Simulation summary

In experiments on ZrO2 (Fm-3m), the volume is 10.99 Å³/atom (diffraction). Within HSE06, fluorite ZrO2 is found to have a volume of 10.9 Å³/atom.
ZrNbSe3Te (Pm, No. 6) (+3% biaxial strain in the (001) plane) was studied in r2SCAN+rVV10, where its volume equals 25.9 Å³/atom.
Within rev-vdW-DF2, CaNb2In4 (I4/mmm) is found to have a volume of 22.5 Å³/atom.
CuCd2InS4 (Cm, No. 8) was studied in MACE-MPA-0 (machine-learned potential), where its volume equals 24.1 Å³/atom.
Within PET-OMat-S+D3(BJ) (machine-learned potential), Zn2SnGeP4 (I-4) is found to have a volume of 21.0 Å³/atom.
NbFe2Rh3 (P-3m1, No. 164) was studied in r²SCAN, where its volume equals 13.9 Å³/atom.
Within LDA, Si3Ge2Sn (I-4m2) (-3.6% uniaxial strain along [001]) is found to have a volume of 22.5 Å³/atom.
ZrCoBe (Cmcm) was studied in r²SCAN, where its volume equals 13.5 Å³/atom.
Within PBEsol, Hf3FeAl4 (P4/mmm, No. 123) is found to have a volume of 16.5 Å³/atom.
WFeNi6 (P4/mmm) (at 10 GPa) was studied in r²SCAN, where its volume equals 10.8 Å³/atom.
Within r²SCAN, Mn2RuSi (Pmm2, No. 25) is found to have a volume of 12.8 Å³/atom.
Ni2ZnGa (Fm-3m, No. 225) was studied in r²SCAN, where its volume equals 11.7 Å³/atom.
Y7In2Se3 (C2/m, No. 12) (+1.5% biaxial strain in the (001) plane) was studied in r²SCAN, where its volume equals 27.7 Å³/atom.
Within r²SCAN, Zr6NiSe2 (P-62m) is found to have a volume of 19.4 Å³/atom.
Sr3RuFe2O9 (P4/mmm, No. 123) was studied in SevenNet-l3i5 (machine-learned potential), where its volume equals 12.3 Å³/atom.
CsDyBeTe3 (Cmcm, No. 63) was studied in r2SCAN+rVV10, where its volume equals 34.5 Å³/atom.
Rb6RhF12 (P-1, No. 2) was studied in r²SCAN, where its volume equals 19.0 Å³/atom.
Within r²SCAN, Li2AgAsSeS3 (Cm) (+2.4% biaxial strain in the (100) plane) is found to have a volume of 22.2 Å³/atom.
Within Stillinger-Weber (force field), ordered ZnS0.6Te0.4 (Imm2, No. 44) is found to have a volume of 23.3 Å³/atom.
Within rev-vdW-DF2, MgSn5O6 (P4mm, No. 99) is found to have a volume of 17.9 Å³/atom.
Ag4Pb (R-3m, No. 166) was studied in HSE06, where its volume equals 20.6 Å³/atom.
A randomly mixed alloy of CaCu3Mn2Ti2O12 (Im-3, No. 204) was studied in r2SCAN+U, where its volume equals 9.7 Å³/atom.
Y2AlH2 (Cmcm) was studied in r²SCAN, where its volume equals 17.6 Å³/atom.
Within r²SCAN, Pt3As2 (C2/c, No. 15) is found to have a volume of 17.1 Å³/atom.